When AgBiOTe in No. 129 is calculated with r2SCAN, the mean atomic volume is 21.2 Å3/atom.

We ran r2SCAN+rVV10 on C14H11ClN2OS in No. 2 and found that its mean atomic volume is 10.5 Å3/atom.

When VPd3 in Pm-3m (+1% biaxial strain in the (001) plane) is calculated with AM05, the mean atomic volume is 14.2 Å3/atom. Experimentally, unstrained VPd3 (I4/mmm) has a volume of 14.34 Å³/atom (diffraction).

We ran LDA+U on copper(II) selenite in No. 2 (remark: not the ground state) and found that its mean atomic volume is 12.5 Å3/atom. In the lab, CuSeO3 (P21/c) shows a volume of 13.36 Å³/atom (diffraction).

When VAl5 in No. 182 is calculated with r2SCAN, the mean atomic volume is 15.1 Å3/atom.

When PtAu8 in No. 139 is calculated with r2SCAN, the mean atomic volume is 17.2 Å3/atom.

When MgSiSb2 in I-42d is calculated with HSE06, the mean atomic volume is 30.1 Å3/atom.

When RbAuUSe2S in No. 12 is calculated with r2SCAN+rVV10, the mean atomic volume is 27.3 Å3/atom.

When cuprous chromite in No. 63 (at 6 GPa) is calculated with MACE-MPA-0+D3(BJ) (machine-learned potential) (remark: doubtful: it relaxed to a cell whose proportions differ from the given one's by over 8%), the mean atomic volume is 10.9 Å3/atom. In the lab, CuCrO2 (R-3m) at ambient pressure shows a volume of 10.91 Å³/atom (diffraction).

We ran r2SCAN on Mo3W3Si2 in R32 (-1% biaxial strain in the (0001) plane) and found that its mean atomic volume is 14.5 Å3/atom.

When Y2Si2S7 in No. 12 is calculated with PBEsol, the mean atomic volume is 23.7 Å3/atom.

When tantalum arsenide in No. 109 is calculated with LDA, the mean atomic volume is 16.8 Å3/atom.

We ran r2SCAN+U on Mn(HF2)2 in No. 70 and found that its mean atomic volume is 9.3 Å3/atom.

When Sn3SeS5 in No. 146 (-2.25% uniaxial strain along [11-20]) is calculated with r2SCAN+D3(BJ), the mean atomic volume is 23.3 Å3/atom.

When MgCd3S2Se2 in No. 160 (+2% biaxial strain in the (0001) plane) is calculated with PBEsol, the mean atomic volume is 20.9 Å3/atom.

We ran r2SCAN+rVV10 on difluorophenol in No. 19 and found that its mean atomic volume is 9.7 Å3/atom. As measured, C6H4F2O (P212121) has a volume of 10.53 Å³/atom (200 K, diffraction).

When CdY3Al2 in No. 123 is calculated with r2SCAN, the mean atomic volume is 24.3 Å3/atom.

We ran r2SCAN on Sc2CoIn in No. 123 (-1% biaxial strain in the (100) plane) and found that its mean atomic volume is 18.8 Å3/atom.

When L12 LaPd3 in No. 221 is calculated with r2SCAN, the mean atomic volume is 18.6 Å3/atom. Experimentally, it has a volume of 18.89 Å³/atom (diffraction).

When Y4ScIr5 in P4/mmm is calculated with r2SCAN, the mean atomic volume is 19.2 Å3/atom.

We ran r2SCAN on CsTl2BiF6 in No. 14 and found that its mean atomic volume is 22.6 Å3/atom.

We ran r2SCAN on CaCu6O6F2 in R-3m and found that its mean atomic volume is 13.4 Å3/atom.

We ran r2SCAN on MAX-phase Ti2GaC and found that its mean atomic volume is 13.6 Å3/atom.

When TaPtNi2 in No. 139 is calculated with PBEsol, the mean atomic volume is 13.1 Å3/atom.

We ran r2SCAN+D3(BJ)-ATM on K2PdF3Cl in No. 38 and found that its mean atomic volume is 19.3 Å3/atom.

When Li2HgGa2Cl6 in P-1 is calculated with r2SCAN+rVV10, the mean atomic volume is 27.5 Å3/atom.

We ran r2SCAN+rVV10 on BaSi2O2N2 in Pbcn and found that its mean atomic volume is 13.1 Å3/atom. When BaSi2O2N2 (Pbcn) is measured, the volume is 13.27 Å³/atom (diffraction).

When Cd2HfAlPd4 in No. 129 (2 + 2 superlattice) is calculated with r2SCAN, the mean atomic volume is 16.5 Å3/atom.

When Ti3NiTe6 in No. 148 is calculated with LDA, the mean atomic volume is 22.6 Å3/atom.

We ran r2SCAN on Tb3Al2 in No. 136 and found that its mean atomic volume is 26.0 Å3/atom.

We ran r2SCAN+rVV10 on Ba4VN4 in No. 2 and found that its mean atomic volume is 22.1 Å3/atom.

When TiAg4Al in No. 65 is calculated with EAM (force field), the mean atomic volume is 17.7 Å3/atom.